Calculated properties

2H-barium cobaltite by r2SCAN+U → avg. Bader charge (Ba) 1.65 e, avg. Bader charge (Co) 1.60 e, avg. Bader charge (O) -1.08 e
Sr2Cd4AlInSi2 in C2 by PET-MAD-S 1.6 (machine-learned potential) → Hill shear modulus 28.77 GPa, aggregate Young's modulus Y (VRH) 73.17 GPa, polycrystalline Poisson's ratio ν (Hill average) 0.272, longitudinal wave speed cL in a polycrystal 4.003 km/s, transverse acoustic velocity vT in polycrystalline form 2.241 km/s, ΘD (elastic) 258.0 K
Au2BaLaSn2 in P-3m1, (11-20) facet, 7.2-Å-thick slab by r2SCAN → density of states within about 0.2 eV of the Fermi energy 0.638 states/eV per atom
GdMoO4 in I41/amd, (110) surface, ending in half a plane of O over half a plane of GdMo, half a plane of O and 2 O by r2SCAN+U → isotropic surface stress f (tensile positive) 1.8 N/m
AgMn2Pt9 in P4/mmm by r2SCAN → d ln M/d ln V 0.47, modulus of hydrostatic compression 223 GPa
NaN3 in C2/m by r2SCAN → second-order elastic constant C11 46.9 GPa, second-order elastic constant C12 12.7 GPa, second-order elastic constant C13 26.0 GPa, second-order elastic constant C22 36.3 GPa, second-order elastic constant C23 17.3 GPa, second-order elastic constant C33 92.9 GPa
Mg3Se2Te in Imm2 by PBEsol (remark: without LO-TO splitting) → highest phonon wavenumber at q = 0 (without LO–TO splitting) 289 1/cm
SrSc2S4 in Pnma, Li on Sr's site by HSE06 (remark: further charges may be stable) → (+/−) charge transition level above the VBM 0.06 eV, (+/−) charge transition level below the CBM 2.27 eV
BiLaOS2 in P2_1/m by r2SCAN+rVV10 → formation energy -1.98 eV per atom
Be3CdTe4 in I-42m by DD-r2SCANH with spin-orbit coupling → theoretical E_gap 2.78 eV
Ag3AlF8 in C222 by r2SCAN → longest F–neighbour distance in the first coordination sphere 2.104 Å
CuLa2Ni4P3 in P-4m2 by r2SCAN → unscreened Drude plasma energy 3.20 eV, lowest principal unscreened plasma frequency 1.75 eV, first (lowest) plasmon energy 15.35 eV, solar-weighted absorptance of an optically thick sample 49 %, VLT (10 nm film) 31 %, width of the energy range where the principal components of Re ε differ in sign 0.00 eV
RbLi2MnCl6 in P1 by r2SCAN+U+rVV10 → ΔE to next VB (same spin) 0.36 eV, energy offset to the valence-band maximum of the other spin channel 0.43 eV
In3Ru in P4_2/mnm by r2SCAN0 → Debye temperature (ΘD) 320 K; vs measured: Debye temperature = 258 K (single crystal, calorimetric, specific heat)
Fr4Ag3F10 in I4/mmm by r2SCAN → dNN(Ag–F) 2.13 Å, dNN(Fr–F) 3.10 Å
HN5Zr4 in I4, (110) facet by r2SCAN → surface formation energy 1.70 J m-2
Cs2F6KMo in Fm-3m, (100) facet, top layer a half layer of Cs, then F, from the bulk band edges by r2SCAN+U → surface electron affinity (EA) -0.60 eV
TiOs3Be8 in P3m1 by r2SCAN → unscreened Drude plasma energy 3.74 eV, lowest principal unscreened plasma frequency 2.94 eV, first (lowest) plasmon energy 22.19 eV, solar-weighted absorptance of an optically thick sample 43 %, VLT (10 nm film) 17 %, width of the energy range where the principal components of Re ε differ in sign 0.00 eV
lithium zinc iodide (Li2ZnI4) in Pnma by r2SCAN+rVV10 → mean Li Bader volume 4.2 Å³, mean Zn Bader volume 15.4 Å³, mean I Bader volume 48.3 Å³
rubidium tetrabromoaurate (RbAuBr4) in P2_1/c, electron transport by HSE06 + SOC → thermopower S with 1e+18 carriers/cm³ at 900 K -765 μV/K, thermopower S with 1e+19 carriers/cm³ at 900 K -566 μV/K, thermopower S with 1e+20 carriers/cm³ at 900 K -367 μV/K, thermopower S with 1e+21 carriers/cm³ at 900 K -164 μV/K
AgSSrTe2Y in Cmcm by r2SCAN+rVV10 → first moment of the normalized silver partial phonon density of states 87 1/cm, first moment of the normalized strontium partial phonon density of states 96 1/cm, first moment of the normalized yttrium partial phonon density of states 127 1/cm, first moment of the normalized tellurium partial phonon density of states 102 1/cm, first moment of the normalized sulfur partial phonon density of states 213 1/cm
Sc2Te4V in Cm, at a temperature of 300 K by r2SCAN+rVV10 → lattice thermal conductivity κL of an individual 100 nm crystallite along the a axis 2.2 W/m·K, lattice thermal conductivity along the b axis within a single 100 nm grain 3.7 W/m·K, c-axis lattice thermal conductivity of a single 100 nm grain 2.0 W/m·K
Rh4Sc5Zn in P4/mmm by r2SCAN → unscreened Drude plasma energy 4.08 eV, lowest principal unscreened plasma frequency 3.78 eV, first (lowest) plasmon energy 11.98 eV, −Re(ε)/Im(ε) at a wavelength of 633 nm 0.50, solar-weighted absorptance of an optically thick sample 41 %, VLT (10 nm film) 44 %
Hf0.857W0.143Se2 in P-3m1, random alloy by r2SCAN+rVV10 → mixing enthalpy 24.1 meV atom⁻¹, interaction parameter Ω 0.591 eV per shared site, net spin magnetic moment per atom 0.03 Bohr magnetons per atom, crystallographic density Dx 7.57 g/cc, V/V_Vegard − 1 0.3 %
InNTi2 in R-3m by r2SCAN → wavelength of the reflectance dip 630 nm, dip reflectivity R_dip 51 %
Pd3Rh2, slab cut parallel to the (0001) plane, slab thickness ca. 11 Å, Miller indices {111} in the underlying cubic lattice, Cu substitution at the outermost Rh positions by LDA → electron work function 5.05 eV
MnGaO3 in P63/mmc by CHGNet 0.3.0 (machine-learned potential) → lowest zone-centre optic mode frequency (negative when imaginary) -138.7 1/cm
AlNY3 in Pm-3m by optB86b-vdW → atomic volume 21.4 Å³/atom
cuprous oxide (Cu2O) in P2_1/m by r2SCAN + SOC (remark: The undoped crystal's own electrons and holes change the coefficient by 10 μV/K or more up to 10²⁰ per cm³ at 300 K, up to 10²⁰ at 600 K and up to 10²¹ at 900 K, and the second set's often at heavier doping and lower temperature too. Those values, of which some even have their sign reversed, hang on the overlap, and on giving electrons and holes the same relaxation time. r2SCAN can close a real gap. HSE06 gives these bands a gap of 0.35 eV) → σ3/τ (undoped, 300 K) 3.2 ×10¹⁸ per Ω m s, σ3/τ (undoped, 600 K) 3.8 ×10¹⁸ per Ω m s, σ3/τ (undoped, 900 K) 4.7 ×10¹⁸ per Ω m s
NiSi2(001) contact to Si(001) with antimony substituted for silicon at the interface, 1.69 x 10^14 cm^-2 by r2SCAN (remark: an idealized interface; this method failed its lab check) → segregation energy from bulk Si -0.21 eV, impurity segregation energy (interface minus bulk NiSi2) -1.23 eV, ΔE for impurity transfer (bulk Si → bulk NiSi2) 1.02 eV
C4H14N2O6S2Zn in C2/c by r2SCAN+rVV10 shifted to the HSE06 gap → RI at 589 nm (vibration direction 39° from a) 1.57, refractive index for 589 nm light polarised parallel to the b-axis 1.62, principal refractive index at 589 nm (axis inclined 22° to c) 1.62
CoSnF6 in R-3 by r2SCAN → lowest zone-centre optic mode frequency (negative when imaginary) 125.8 1/cm